DFT results

When VO2 in P21/c is calculated with r2SCAN, the volume is 9.7 Å³ per atom. Experimentally, VO2 (C2/m) has a volume of 11.42 Å³/atom (diffraction).

We ran r²SCAN+D3(BJ)-ATM on CuFr5O2Po in P4/mmm and found that its volume is 40.2 Å³ per atom.

We ran r2SCAN on Ba5Al5P in P-6m2 and found that its volume is 30.6 Å³ per atom.

When CuI6MnNa2 in R3 is calculated with r²SCAN+U+rVV10, the volume is 34.4 Å³ per atom.